{"compound": "Rb3CuO2", "space_group": "P21/c, #14", "system": "temp. 300 K", "method": "r²SCAN", "lattice thermal conductivity [W/(m K)]": 0.75, "isotopically pure lattice thermal conductivity [W/(m K)]": 0.75, "lattice thermal conductivity in 100 nm grains [W/(m K)]": 0.67, "lattice thermal diffusivity [mm²/s]": 0.46, "isochoric heat capacity [MJ/(m³ K)]": 1.61, "heat capacity weighted anharmonic linewidth percent of frequency": 7.9}
{"compound": "FeCrO3", "space_group": "R-3, #148", "system": "temp. 300 K", "method": "r²SCAN+U", "lattice thermal conductivity [W/(m K)]": 17, "isotopically pure lattice thermal conductivity [W/(m K)]": 17, "lattice thermal conductivity in 100 nm grains [W/(m K)]": 9.3, "lattice thermal diffusivity [mm²/s]": 5.4, "isochoric heat capacity [MJ/(m³ K)]": 3.08, "heat capacity weighted anharmonic linewidth percent of frequency": 1.2}
{"compound": "CaSc2O4", "space_group": "Pnma, #62", "system": "temp. 600 K", "method": "r²SCAN", "lattice thermal conductivity [W/(m K)]": 3.7, "isotopically pure lattice thermal conductivity [W/(m K)]": 3.7, "lattice thermal conductivity in 100 nm grains [W/(m K)]": 3.3, "lattice thermal diffusivity [mm²/s]": 1.1, "isochoric heat capacity [MJ/(m³ K)]": 3.30, "heat capacity weighted anharmonic linewidth percent of frequency": 4.4}
{"compound": "TiGeO4", "space_group": "I-4m2, #119", "system": "temp. 600 K", "method": "r²SCAN", "lattice thermal conductivity (a) [W/(m K)]": 11, "lattice thermal conductivity (b) [W/(m K)]": 11, "lattice thermal conductivity (c) [W/(m K)]": 7.7}
{"compound": "2H-WSe2", "space_group": "P63/mmc, #194", "system": "temp. 300 K", "lab value": "thermal conductivity 40 W/(m K) (in the basal plane, 295 K, time-domain thermoreflectance)", "method": "r²SCAN+rVV10", "lattice thermal conductivity [W/(m K)]": 39, "isotopically pure lattice thermal conductivity [W/(m K)]": 42, "lattice thermal conductivity in 100 nm grains [W/(m K)]": 16, "lattice thermal diffusivity [mm²/s]": 21, "isochoric heat capacity [MJ/(m³ K)]": 1.86, "heat capacity weighted anharmonic linewidth percent of frequency": 0.21}
{"compound": "La2OSeF2", "space_group": "R-3m, #166", "system": "temp. 300 K", "method": "r²SCAN", "lattice thermal conductivity (a) [W/(m K)]": 4.0, "lattice thermal conductivity (b) [W/(m K)]": 4.0, "lattice thermal conductivity (c) [W/(m K)]": 2.3}
{"compound": "rutile-type VF2", "system": "temp. 300 K", "method": "r²SCAN+U", "lattice thermal conductivity [W/(m K)]": 14, "isotopically pure lattice thermal conductivity [W/(m K)]": 14, "lattice thermal conductivity in 100 nm grains [W/(m K)]": 10, "lattice thermal diffusivity [mm²/s]": 5.0, "isochoric heat capacity [MJ/(m³ K)]": 2.77, "heat capacity weighted anharmonic linewidth percent of frequency": 1.5}
{"compound": "Sr2GaNbO6", "space_group": "C2/m, #12", "system": "temp. 300 K", "method": "r²SCAN", "lattice thermal conductivity [W/(m K)]": 4.3, "isotopically pure lattice thermal conductivity [W/(m K)]": 4.3, "lattice thermal conductivity in 100 nm grains [W/(m K)]": 3.8, "lattice thermal diffusivity [mm²/s]": 1.6, "isochoric heat capacity [MJ/(m³ K)]": 2.71, "heat capacity weighted anharmonic linewidth percent of frequency": 3.3}
{"compound": "MnGa2MoO6", "space_group": "C2/c, #15", "system": "temp. 600 K", "method": "r²SCAN+U", "lattice thermal conductivity [W/(m K)]": 5.1, "isotopically pure lattice thermal conductivity [W/(m K)]": 5.2, "lattice thermal conductivity in 100 nm grains [W/(m K)]": 3.6, "lattice thermal diffusivity [mm²/s]": 1.6, "isochoric heat capacity [MJ/(m³ K)]": 3.26, "heat capacity weighted anharmonic linewidth percent of frequency": 3.4}
{"compound": "BaPdRhO6", "space_group": "P312, #149", "system": "temp. 600 K", "method": "r²SCAN", "lattice thermal conductivity [W/(m K)]": 2.7, "isotopically pure lattice thermal conductivity [W/(m K)]": 2.8, "lattice thermal conductivity in 100 nm grains [W/(m K)]": 2.5, "lattice thermal diffusivity [mm²/s]": 1.1, "isochoric heat capacity [MJ/(m³ K)]": 2.56, "heat capacity weighted anharmonic linewidth percent of frequency": 2.7}
{"compound": "chalcopyrite MgGeP2", "system": "temp. 300 K", "method": "r²SCAN", "lattice thermal conductivity [W/(m K)]": 24, "isotopically pure lattice thermal conductivity [W/(m K)]": 25, "lattice thermal conductivity in 100 nm grains [W/(m K)]": 9.7, "lattice thermal diffusivity [mm²/s]": 14, "isochoric heat capacity [MJ/(m³ K)]": 1.63, "heat capacity weighted anharmonic linewidth percent of frequency": 0.67}
{"compound": "AgCr4SnSe8", "space_group": "F-43m, #216", "system": "temp. 600 K", "method": "r²SCAN", "remark": "metallic, and in good metals electrons carry most of the heat; the lattice part leaves out scattering by electrons, so may be too high", "lattice thermal conductivity [W/(m K)]": 1.8, "isotopically pure lattice thermal conductivity [W/(m K)]": 1.8, "lattice thermal conductivity in 100 nm grains [W/(m K)]": 1.3, "lattice thermal diffusivity [mm²/s]": 0.99, "isochoric heat capacity [MJ/(m³ K)]": 1.79, "heat capacity weighted anharmonic linewidth percent of frequency": 3.0}
{"compound": "AlMoO4", "space_group": "Cmmm, #65", "system": "temp. 600 K", "method": "r²SCAN+U", "lattice thermal conductivity [W/(m K)]": 9.9, "isotopically pure lattice thermal conductivity [W/(m K)]": 10, "lattice thermal conductivity in 100 nm grains [W/(m K)]": 7.7, "lattice thermal diffusivity [mm²/s]": 2.6, "isochoric heat capacity [MJ/(m³ K)]": 3.74, "heat capacity weighted anharmonic linewidth percent of frequency": 3.8}
{"compound": "skutterudite Sn3Ir2Se3", "system": "temp. 600 K", "method": "r²SCAN", "lattice thermal conductivity [W/(m K)]": 3.7, "isotopically pure lattice thermal conductivity [W/(m K)]": 3.8, "lattice thermal conductivity in 100 nm grains [W/(m K)]": 2.1, "lattice thermal diffusivity [mm²/s]": 2.1, "isochoric heat capacity [MJ/(m³ K)]": 1.78, "heat capacity weighted anharmonic linewidth percent of frequency": 1.1}
{"compound": "AgAsS", "space_group": "Pnma, #62", "system": "temp. 300 K", "method": "r²SCAN", "lattice thermal conductivity [W/(m K)]": 0.99, "isotopically pure lattice thermal conductivity [W/(m K)]": 0.99, "lattice thermal conductivity in 100 nm grains [W/(m K)]": 0.82, "lattice thermal diffusivity [mm²/s]": 0.60, "isochoric heat capacity [MJ/(m³ K)]": 1.65, "heat capacity weighted anharmonic linewidth percent of frequency": 6.0}
{"compound": "BTe", "space_group": "R-3m, #166", "system": "temp. 300 K", "method": "r²SCAN+rVV10", "lattice thermal conductivity [W/(m K)]": 52, "isotopically pure lattice thermal conductivity [W/(m K)]": 81, "lattice thermal conductivity in 100 nm grains [W/(m K)]": 20, "lattice thermal diffusivity [mm²/s]": 34, "isochoric heat capacity [MJ/(m³ K)]": 1.53, "heat capacity weighted anharmonic linewidth percent of frequency": 0.32}